crystal, symmetry, system, lab value, functional, result
La6InBi, "P4/mmm, No. 123", -, -, r2SCAN, shear modulus G 21.7 GPa; E 55.2 GPa; Poisson's coefficient ν 0.27; ρ 7.33 g/cm3; bulk modulus under hydrostatic loading 40.5 GPa; elastic anisotropy (universal index) 0.54
Sr2Pd4Zn3Al, "P-4m2, No. 115", -, -, r2SCAN, shear modulus G 22.9 GPa; E 62.9 GPa; Poisson's coefficient ν 0.37; ρ 6.96 g/cm3; bulk modulus under hydrostatic loading 81.8 GPa; elastic anisotropy (universal index) 0.45
ScIrSe3, "P2_1/c, No. 14", without spin polarization, -, r2SCAN, shear modulus G 45.6 GPa; E 119 GPa
La6GeAs5, C2/m, -, -, r2SCAN+rVV10, shear modulus G 35.0 GPa; E 89.8 GPa; Poisson's coefficient ν 0.28; ρ 6.00 g/cm3; bulk modulus under hydrostatic loading 68.9 GPa; elastic anisotropy (universal index) 1.1
C2H10F7N2Ta, C2/c, -, -, r2SCAN+rVV10, shear modulus G 8.6 GPa; E 22.9 GPa; Poisson's coefficient ν 0.34; ρ 3.11 g/cm3; bulk modulus under hydrostatic loading 22.4 GPa; elastic anisotropy (universal index) 4.0
BaY2Se3, P-3m1, -, -, r2SCAN+rVV10, shear modulus G 36.0 GPa; E 91.8 GPa; Poisson's coefficient ν 0.28; ρ 5.69 g/cm3; bulk modulus under hydrostatic loading 67.9 GPa; elastic anisotropy (universal index) 2.2
Na3RuO4, "C2/m, No. 12", -, -, r2SCAN, shear modulus G 48.7 GPa; E 120 GPa; Poisson's coefficient ν 0.23; ρ 4.17 g/cm3; bulk modulus under hydrostatic loading 75.1 GPa; elastic anisotropy (universal index) 0.16
Ti2CF2, "P-3m1, No. 164", -, -, r2SCAN+rVV10, shear modulus G 54.2 GPa; E 135 GPa; Poisson's coefficient ν 0.24; ρ 4.36 g/cm3; bulk modulus under hydrostatic loading 64.2 GPa; elastic anisotropy (universal index) 2.6
Sc4TiN4, I4/m, -, -, r2SCAN, shear modulus G 124 GPa; E 301 GPa; Poisson's coefficient ν 0.22; ρ 4.26 g/cm3; bulk modulus under hydrostatic loading 178 GPa; elastic anisotropy (universal index) 0.07
CaAgScS3, "P2_1/m, No. 11", -, -, r2SCAN, shear modulus G 29.6 GPa; E 76.4 GPa; Poisson's coefficient ν 0.29; ρ 3.90 g/cm3; bulk modulus under hydrostatic loading 59.6 GPa; elastic anisotropy (universal index) 0.88
ZrTiCu2Si4, "P4mm, No. 99", -, -, r2SCAN, shear modulus G 94.0 GPa; E 230 GPa; Poisson's coefficient ν 0.22; ρ 5.41 g/cm3; bulk modulus under hydrostatic loading 138 GPa; elastic anisotropy (universal index) 0.45
perovskite strontium hafnium sulfide, "Pnma, No. 62", -, -, r2SCAN, shear modulus G 43 GPa; E 110 GPa
NaCa12Sn4SbTe18, "Cm, No. 8", -, -, r2SCAN, shear modulus G 24 GPa; E 58 GPa
barium titanium sulfide (BaTiS3), "Cc, No. 9", -, "BaTiS3 (P63/mmc): bulk modulus 55.4 GPa (powder, synchrotron XRD in a diamond anvil cell)", r2SCAN, shear modulus G 19.0 GPa; E 49.3 GPa; Poisson's coefficient ν 0.30; ρ 3.94 g/cm3; bulk modulus under hydrostatic loading 37.4 GPa; elastic anisotropy (universal index) 2.6
Mg6Rh2Pt, "P-3m1, No. 164", -, -, r2SCAN, shear modulus G 45.0 GPa; E 115 GPa; Poisson's coefficient ν 0.28; ρ 6.06 g/cm3; bulk modulus under hydrostatic loading 85.5 GPa; elastic anisotropy (universal index) 0.86
K5Hg2Te5, C2/m, -, -, r2SCAN+rVV10, shear modulus G 8 GPa; E 21 GPa
LaMg2Ge, "P4/mmm, No. 123", -, -, r2SCAN, shear modulus G 35.0 GPa; E 84.8 GPa; Poisson's coefficient ν 0.21; ρ 4.35 g/cm3; bulk modulus under hydrostatic loading 47.5 GPa; elastic anisotropy (universal index) 0.61
Ca3Au2Si4, "C2/m, No. 12", -, -, r2SCAN, shear modulus G 40.3 GPa; E 102 GPa; Poisson's coefficient ν 0.27; ρ 5.36 g/cm3; bulk modulus under hydrostatic loading 68.1 GPa; elastic anisotropy (universal index) 0.66
Fe3Ni3Ga2, Pmmm, -, -, r2SCAN, shear modulus G 74.5 GPa; E 196 GPa; Poisson's coefficient ν 0.32; ρ 8.52 g/cm3; bulk modulus under hydrostatic loading 178 GPa; elastic anisotropy (universal index) 1.7
TiCoCuGa, "F-43m, No. 216", -, -, r2SCAN, shear modulus G 74.2 GPa; E 192 GPa; Poisson's coefficient ν 0.30; ρ 7.73 g/cm3; bulk modulus under hydrostatic loading 156 GPa; elastic anisotropy (universal index) 1.6
K4Mo14N21, "P-6, No. 174", -, -, r2SCAN, shear modulus G 66 GPa; E 172 GPa
MgNiO2, "I4_1/amd, No. 141", -, -, r2SCAN+U, shear modulus G 122 GPa; E 302 GPa; Poisson's coefficient ν 0.23; ρ 5.19 g/cm3; bulk modulus under hydrostatic loading 189 GPa; elastic anisotropy (universal index) 0.00
Ta3Ru, "P4/mmm, No. 123", -, -, r2SCAN, shear modulus G 103 GPa; E 271 GPa; Poisson's coefficient ν 0.31; ρ 15.9 g/cm3; bulk modulus under hydrostatic loading 240 GPa; elastic anisotropy (universal index) 0.07
CaHg4, I4/m, -, -, r2SCAN+rVV10, shear modulus G 9 GPa; E 24 GPa
Sr2LaCu3O6, P4/mmm, -, -, r2SCAN, shear modulus G 44.0 GPa; E 117 GPa; Poisson's coefficient ν 0.33; ρ 5.80 g/cm3; bulk modulus under hydrostatic loading 114 GPa; elastic anisotropy (universal index) 2.1
Zr3C2Bi, "P6_3/mmc, No. 194", -, -, r2SCAN, shear modulus G 83 GPa; E 210 GPa
Zr6CuSe2, "P-62m, No. 189", -, -, r2SCAN, shear modulus G 64.1 GPa; E 164 GPa; Poisson's coefficient ν 0.28; ρ 7.20 g/cm3; bulk modulus under hydrostatic loading 124 GPa; elastic anisotropy (universal index) 0.05
Sc4TaN5, "I4/m, No. 87", -, -, r2SCAN, shear modulus G 185 GPa; E 443 GPa
C12H10Br2CdN4S2, "C2/c, No. 15", -, -, r2SCAN+rVV10, shear modulus G 7.9 GPa; E 21.1 GPa; Poisson's coefficient ν 0.34; ρ 2.39 g/cm3; bulk modulus under hydrostatic loading 19.0 GPa; elastic anisotropy (universal index) 3.1
Sc4Pd3Au, "R-3m, No. 166", -, -, r2SCAN, shear modulus G 38.3 GPa; E 104 GPa; Poisson's coefficient ν 0.36; ρ 7.91 g/cm3; bulk modulus under hydrostatic loading 119 GPa; elastic anisotropy (universal index) 0.04
SrLaYO4, Pnma, -, -, r2SCAN, shear modulus G 57 GPa; E 144 GPa
YSc2ZrO, "P4/mmm, No. 123", -, -, r2SCAN, shear modulus G 44.7 GPa; E 113 GPa; Poisson's coefficient ν 0.26; ρ 4.74 g/cm3; bulk modulus under hydrostatic loading 77.7 GPa; elastic anisotropy (universal index) 1.2